DFT results

According to r²SCAN+U+rVV10, MnPbBr6 (P-31m, #162) has a net moment of 0.4 μB per atom.

At the PBEsol level, Mn2La4Ca2ON (I4/mmm, #139) shows a net moment of 0.7 μB per atom.

According to r²SCAN+rVV10, BiFe2SbO8 (Immm, #71) (remark: not the ground state) has a net moment of 0.8 μB per atom.

According to HSEsol, full-Heusler MnRh2Ge has a net moment of 1.3 μB per atom. Experimentally, MnRh2Ge (Fm-3m) has a saturation moment per atom of 1.07 μB (L21, spontaneous magnetisation at 4.2 or 5 K).

At the r²SCAN level, CeCoC2 (Cc) shows a net moment of 0.0 μB per atom.

According to r²SCAN+rVV10, Cd2Ni3O8 (C2/m) has a net moment of 0.0 μB per atom.

At the HISS level, PuSi (Pnma, #62) shows a net moment of 2.9 μB per atom. As measured, PuSi (Pnma) has a saturation moment per atom of 0.165 μB (saturation magnetisation).

According to r²SCAN, GaPdLi4O6 (C2, #5) has a net moment of 0.1 μB per atom.

According to rev-vdW-DF2+U, EuAgCuGe2 (F222) has a net moment of 1.4 μB per atom.

At the r²SCAN+U+rVV10 level, BiCrI6 (C2) shows a net moment of 0.4 μB per atom.

At the r²SCAN level, Ti2ScLiO6 (R3, #146) shows a net moment of 0.0 μB per atom.

At the r²SCAN level, SnV2HfS8 (P2/m, #10) (spins alternating (001) planes) shows a net moment of 0.0 μB per atom.

According to r²SCAN+rVV10, CrKCs2Br6 (1 1 0) (Fm-3m, #225) (15.7 Å film) has a net moment of 0.3 μB per atom.

At the WC level, SnAu2Gd2 (1 0 0) (P4/mbm, #127) (3.9 Å film) shows a net moment of 2.9 μB per atom.

According to r²SCAN, Zr9Sn2C6Sb2 (P2/m) has a net moment of 0.0 μB per atom.

According to r²SCAN, Al3Fe6Mn (P21/m, #11) has a net moment of 1.8 μB per atom.